Simulation summary

| Crystal | Space group | Case | Method | Remark | Result | expt. |
|---|---|---|---|---|---|---|
| Zr<sub>4</sub>PtZn | C2/m | - | MACE-MPA-0 (machine-learned potential) | - | VRH shear modulus G 50.52 GPa; VRH Young's modulus 134.3 GPa | - |
| TaMoS<sub>2</sub>Se<sub>2</sub> | P3m1 | As<sub>S</sub> center (next to 3 Mo), -1.5% (0001) epitaxial strain, dopant fraction 1/8 | DFT (PBE) | doubtful: it includes the strain energy of another functional's geometry | ΔE<sub>sub</sub> 1.89 eV | - |
| YCdSn | P4/nmm | - | DFT (r2SCAN) | - | atomic volume 25.4 Å^3/atom | - |
| BiBrF2 | P21/m | - | r²SCAN+rVV10 | - | computed E<sub>gap</sub> 2.72 eV | - |
| CsPd<sub>4</sub>Si<sub>4</sub> | I4/m | - | r²SCAN+rVV10 | - | plasma energy (minimum over polarisation directions) 2.79 eV; solar absorptance α<sub>s</sub> (flat surface) 57 %; Q<sub>LSP</sub> (−ε′/ε″) at 633 nm 0.00; optical reflectance for 633 nm light 45 %; daylight transmittance at a film thickness of 10 nm 22 %; variation of reflectance R with polarisation at 633 nm 7 points | - |
| indium(III) phosphide | - | -1.5% isotropic strain within the (111) plane | HSE06@PBE | - | computed min. direct gap 1.399 eV | unstrained InP (sphalerite, F-43m): band gap = 1.35 eV (at Γ) |
| beta-brass (CuZn) | Pm-3m | +2% biaxial strain in the (111) plane | DFT (PBE) | - | atomic volume 13.5 Å^3/atom | unstrained CuZn (Pm-3m): volume = 12.77 Å³/atom (diffraction) |
| MgInPb<sub>2</sub> | P4/mmm | - | DFT (r2SCAN) | - | formation energy per atom -0.01 eV per atom | - |